Within r2SCAN+U, WMg3O6 (Pc, #7) is found to have a mean atomic volume of 10.2 Å^3/atom.

Within r²SCAN, Al6MgO10 (Cm, #8) is found to have a mean atomic volume of 9.4 Å^3/atom.

white tin (elemental tin) was studied in HSE06, where its mean atomic volume equals 27.3 Å^3/atom. Experiment gives Sn (I41/amd) a volume of 27.06 Å³/atom (298 K, diffraction).

Within r²SCAN, TiCo2IrSi5 (P3m1) is found to have a mean atomic volume of 14.0 Å^3/atom.